Measured properties

composition & method & unit cell volume [Å³] \\
\hline
C12H22CdCl2N4S2 (P-1, 43 atoms per cell, 293 K, diffraction) & experiment & 465.5 \\
GdGa (Cmcm, 8 atoms per cell) & experiment & 196.1 \\
PH8C2N5O4 (Fdd2, Z = 16, 120 K, diffraction) & experiment & 3007 \\
BN (P63mc, 4 atoms per cell, X-ray diffraction) & experiment & 23.77 \\